{"formula": "Hf5AlSn2", "sg": "I4/mcm", "xc": "r2SCAN meta-GGA", "mass per unit volume [g/cm^3]": 11.44, "decomposition energy (negative if stable) [meV/atom]": -27, "cohesive energy of the solid [eV per atom]": 5.69, "density of states at the Fermi energy [per eV per atom]": 0.83}
{"formula": "SrAuAs", "sg": "P6_3/mmc", "xc": "r2SCAN meta-GGA", "width of the hyperbolic energy window [eV]": 0.00, "C* (CIE L*C*h)": 5, "L* colour parameter": 74, "colour coordinate a*": -5, "CIELAB yellow-blue coordinate b*": 2, "solar absorptance of a flat surface [%]": 60}
{"formula": "rhombohedral aluminum carbide", "case": "at 16 GPa", "xc": "HSE06 hybrid DFT", "calculated E_gap [eV]": 2.18, "lab value": "Al4C3 (R-3m) at ambient pressure: band gap 2.3 eV (single crystal, optical absorption)"}
{"formula": "La3VC3", "sg": "Cmcm", "xc": "r2SCAN meta-GGA", "formation enthalpy [eV per atom]": -0.23}
{"formula": "LuMn6GaSi5", "sg": "P4mm", "xc": "r2SCAN meta-GGA", "max. atomic moment [μ_B]": 2.97, "saturation magnetisation μ_0M_s [T]": 0.30, "modulus of the electron spin polarization P(E_F) [%]": 5}
{"formula": "IrCu", "sg": "P-6m2", "xc": "GGA-PBEsol", "electrical resistivity at 300 K [μΩ cm]": 20.0}
{"formula": "cubic aluminum phosphide", "xc": "GGA-PBEsol", "mass per unit volume [g/cm^3]": 2.355, "mean nearest-neighbour distance [Å]": 2.368, "unit-cell edge length a [Å]": 5.468, "average P-site bond length (4 nearest neighbors) [Å]": 2.368, "lab value": "density 2.4 g/cm³ (cubic, 300 K), a = 5.42 Å (zinc blende)"}
{"formula": "YAu2", "sg": "I4/mmm", "xc": "GGA-PBEsol", "mean atomic volume [Å3/atom]": 20.2}